Q: What formation enthalpy has been measured for SmBi (Fm-3m, powder, 300 K)?
A: -215.9 kJ/mol.

Task: give the experimental result for NdPO4 (P21/c, powder, monazite, 298.15 K).
Answer: formation enthalpy -1965 kJ/mol

Q: What formation enthalpy has been measured for KNbO3 (Amm2, powder, orthorhombic perovskite, 298 K)?
A: -1336 kJ/mol.

Task: give the experimental result for YSb (Fm-3m, powder).
Answer: formation enthalpy -249.3 kJ/mol

Q: What formation enthalpy has been measured for GdH2 (Fm-3m)?
A: -196.2 kJ/mol.

Q: What formation enthalpy has been measured for Li3AlH6 (R-3)?
A: -311 kJ/mol.

Q: What formation enthalpy has been measured for Ag3AsS3 (R3c, by high-temperature calorimetry)?
A: -111 kJ/mol.

Task: give the experimental result for CaGeO3 (P-1, 298 K).
Answer: formation enthalpy -1280 kJ/mol

Q: What formation enthalpy has been measured for Fe1.04Se (P4/nmm, 298.15 K)?
A: -69.6 kJ/mol.

Task: give the experimental result for C6Cl4O2 (P21/c).
Answer: formation enthalpy -298 kJ/mol

Q: What formation enthalpy has been measured for YZn3 (Pnma, extrapolated from higher temperatures, at 298 K, from the vapour pressure of zinc)?
A: -160 kJ/mol.

Task: give the experimental result for ScCo2 (Fd-3m, by direct synthesis calorimetry).
Answer: formation enthalpy -97.5 kJ/mol

Q: What formation enthalpy has been measured for Ag3Sb (Pmmn, extrapolated from 350–500 K, at 298 K, by a solid-state galvanic cell)?
A: 0.841 kJ/mol.

Q: What formation enthalpy has been measured for TiH2 (Fm-3m, powder)?
A: -144.4 kJ/mol.

Q: What formation enthalpy has been measured for ZnSb (Pbca, at 298 K, by drop solution calorimetry)?
A: -15.8 kJ/mol.

Task: give the experimental result for NiB (Cmcm).
Answer: formation enthalpy -46 kJ/mol

Q: What formation enthalpy has been measured for CuPd (Pm-3m)?
A: -25.3 kJ/mol.